We ran r²SCAN with HSE06 band edges on interstitial Cr in RbBiCr4O14 (space group P21/c) (remark: further charges may be stable) and found that its charge-state transition level (5+/4+) referenced to the VBM is 1.01 eV, its charge-state transition level (5+/4+) under the CBM is 2.42 eV, its charge-state transition level (4+/2+) referenced to the VBM is 1.48 eV, its charge-state transition level (4+/2+) under the CBM is 1.94 eV, its charge-state transition level (2+/+) referenced to the VBM is 1.89 eV and its charge-state transition level (2+/+) under the CBM is 1.53 eV.
We ran r²SCAN+rVV10 on C6H8N2O2S2 (space group P21/c) and found that its nitrogen 2p occupation number per atom is 3.4, its VBM-referenced center of mass of the occupied N 2p partial DOS is -4.49 eV, its sulfur 3p occupation number per atom is 2.7 and its VBM-referenced center of mass of the occupied S 3p partial DOS is -4.36 eV.
When Hf3P4 (space group P4/nmm, No. 129) is calculated with r²SCAN+rVV10, the net magnetization is 0.00 μ_B/atom.
We ran HSE06 on chalcopyrite AgAlSe2 and found that its calculated lowest direct bandgap is 2.31 eV and its calculated SOC-corrected band gap is 2.27 eV. Experiment gives AgAlSe2 (I-42d) a band gap of 2.55 eV (chalcopyrite) and a band gap of 2.55 eV.
When Mg2Y3Hf (space group P4/mmm) is calculated with MACE-MPA-0 (machine-learned potential), the minimum optical phonon frequency ω_min at the Γ point (imaginary modes negative) is 58.90 cm⁻¹.
When ordered Mg0.2Cd0.8O (space group I-4, No. 82) is calculated with HSE06, the calculated VBM–CBM gap is 1.64 eV.
We ran r2SCAN on double perovskite Ca2AlNbO6 and found that its mean atomic volume is 11.1 A^3/atom.
We ran HSE06+SOC on positive charge carriers (holes) in SrMg2BiSb (space group P3m1, No. 156) and found that its thermopower at 300 K for a doping level of 1e+18 cm⁻³ is 337 uV/K, its thermopower at 300 K for a doping level of 1e+19 cm⁻³ is 174 uV/K and its thermopower at 300 K for a doping level of 1e+20 cm⁻³ is 72 uV/K.
We ran PBEsol on CaCu2Al3 (space group P6/mmm, No. 191) and found that its mean atomic volume is 16.8 A^3/atom.
We ran LDA on Ba2AgO4 (space group I4/mmm) and found that its formation energy is -2.01 eV atom⁻¹.
When SrPtO3 (space group Cmcm, No. 63) is calculated with N12 (remark: doubtful: it includes the strain energy of another functional's geometry), the formation energy is -1.46 eV atom⁻¹.
When holes in InAsSe3 (space group C2/m) is calculated with r²SCAN+SOC (remark: The undoped crystal's own electrons and holes change the coefficient by 10 μV/K or more up to 10¹⁹ per cm³ at 600 K and up to 10²⁰ at 900 K, and the second set's often at heavier doping and lower temperature too. Those values, of which some even have their sign reversed, hang on the gap, and on giving electrons and holes the same relaxation time. r2SCAN usually makes a gap too narrow. HSE06 gives these bands a gap of 0.87 eV), the thermopower at 300 K for a doping level of 1e+18 cm⁻³ is 608 uV/K, the thermopower at 300 K for a doping level of 1e+19 cm⁻³ is 410 uV/K, the thermopower at 300 K for a doping level of 1e+20 cm⁻³ is 208 uV/K and the thermopower at 300 K for a doping level of 1e+21 cm⁻³ is 36 uV/K.